crystal	space group	system	theory	volume [Å³ per atom]	experimental value
TlSr	Pm-3m, #221	-	DFT (PBEsol)	32.3	volume = 32.92 Å³/atom (diffraction)
CdSb7As	P3m1	-	DFT (PBEsol)	27.7	-
Li2O	P2/m, #10	-	r²SCANh	8.2	Li2O (Fm-3m): volume = 8.22 Å³/atom (diffraction)
RhSCl	P63mc, #186	-	DFT (r2SCAN)	20.5	-
3C-GaP	-	-1.2% biaxial strain in the (001) plane	GFN1-xTB (tight binding)	22.2	unstrained GaP (F-43m): volume = 20.24 Å³/atom (diffraction)
AlSr4Ge3	Pmm2, #25	-	DFT (r2SCAN)	29.9	-
RuHfTe	F-43m, #216	-	DFT (r2SCAN)	20.5	-
Fe4MnKRbO9	Cmcm, #63	-	r²SCAN+U	13.2	-